Computed values

Calculations on p-type carriers in strontium scandate (space group Fd-3m, no. 227) with r2SCAN with spin–orbit coupling yield a Seebeck coefficient at 300 K (doping 1e+18 per cm³) of 728 μV/K, a Seebeck coefficient at 300 K (doping 1e+19 per cm³) of 530 μV/K, a Seebeck coefficient at 300 K (doping 1e+20 per cm³) of 334 μV/K and a Seebeck coefficient at 300 K (doping 1e+21 per cm³) of 154 μV/K.

Calculations on the interface of Al0.375Ga0.625As0.875Sb0.125 with AlxGa1−xAs (x = 0.1875), coherently strained to (001)-oriented GaAs with HSE06 with spin–orbit coupling yield an electron barrier from the first layer into the second of -0.175 eV, a hole barrier from the first layer into the second of 0.174 eV, a calculated first layer's gap of 1.535 eV and a calculated second layer's gap of 1.534 eV.

Calculations on Rb2Er2HfTe6 (space group C2/m, no. 12) with r2SCAN+rVV10 yield a distance to the next valence band of 0.00 eV.

With r²SCAN, we obtain for the (010) surface of K3LiP2O7 (space group C2221) (ending in Li over half a plane of K and 2 O) a filled surface states above valence top of 0.31 eV and a tensile surface stress averaged over directions of 0.1 N/m.

Calculations on Sr2Pd3GeSb4 (space group P-4m2, no. 115) with r²SCAN yield a field gradient Vzz (Sr) of -1.36 ×10²¹ V/m², a field gradient's asymmetry (Sr) of 0.22, a quadrupole coupling size (Sr) of 10.0 MHz, a highest NQR line (Sr) of 1.66 MHz, a field gradient Vzz (Ge) of -10.3 ×10²¹ V/m² and a field gradient's asymmetry (Ge) of 0.00.

With vdW-DF-cx, we obtain for Y2Sb (space group P4/nmm, no. 129) a lowest optical phonon at the zone centre (negative if imaginary) of 75.87 cm⁻¹.

With PBEsol+DMFT, we obtain for TiPd3Zn2 (space group P4/mmm, no. 123) a largest lasting moment of a d shell in the paramagnet of 0.394 μB, a largest instantaneous moment of a d shell of 1.690 μB and a mass enhancement of the quasiparticles of 1.292.

With PET-MAD-S 1.6 (machine-learned potential), we obtain for Ca2AgAs (space group Fm-3m, no. 225) (remark: without LO-TO splitting) a highest zone-center phonon frequency of 181 cm-1.

Calculations on CrPuO4(OH)2 (space group P-1) with r²SCAN yield a sizes of spin moments (with spin-orbit coupling, Cr) of 2.16 μB, a sizes of spin moments (with spin-orbit coupling, Pu) of 1.41 μB and a net spin moment (with spin-orbit coupling) of 3.94 μB per formula unit.

With r2SCAN with spin–orbit coupling, we obtain for conduction electrons in scandium tantalate (space group C2/c, no. 15) a highest power factor over relaxation time (with a coefficient of at least 100 microvolt per K, 300 K) of 13 ×10¹⁰ W/(m K² s).

With r²SCAN, we obtain for MoPd14Cu (space group P4/mmm, no. 123) an electrons per atom (filled shells, Mo 4d) of 4.9, a band centre from the Fermi level (filled shells, Mo 4d) of -3.31 eV, an electrons per atom (filled shells, Pd 4d) of 9.3, a band centre from the Fermi level (filled shells, Pd 4d) of -2.73 eV, an electrons per atom (filled shells, Cu 3d) of 9.8 and a band centre from the Fermi level (filled shells, Cu 3d) of -2.08 eV.

Calculations on GaTiVO6 (space group P4_2nm, no. 102) with r²SCAN yield a formation energy of -2.58 eV/atom.

With r2SCAN+rVV10, we obtain for SbP2O6F2 (space group P-3, no. 147) an energy above hull of 51 meV/atom, a cohesive energy of 4.81 eV/atom, a density of 3.51 g/cm³ and a formation energy with spin-orbit coupling of -2.190 eV/atom.

Calculations on potassium hexachlorotantalate(IV) (space group I4/mmm, no. 139) with r2SCAN+rVV10 shifted to the HSE06 gap yield a refractive index at long wavelengths of 1.83, an electronic permittivity of 3.35, a refractive index at 589 nm of 1.87, a birefringence at long wavelengths of 0.033, a birefringence at 589 nm of 0.024 and an onset of direct absorption at 1 per μm of 1.64 eV. As measured, K2TaCl6 (phase not stated) has a refractive index of 1.789.

With r²SCAN, we obtain for RbSbB2O6 (space group Cc) a volume of 12.8 Å³/atom. Experiment gives RbSbB2O6 (Cc) a volume of 12.67 Å³/atom (293 K, diffraction).

With HSE, we obtain for MgTe (space group Fm-3m) an electronic permittivity of 7.69, a refractive index of 2.77, a birefringence of 0.000, a reflectance below the gap of 0.221 and an electronic polarisability of 8.57 Å³ per formula unit.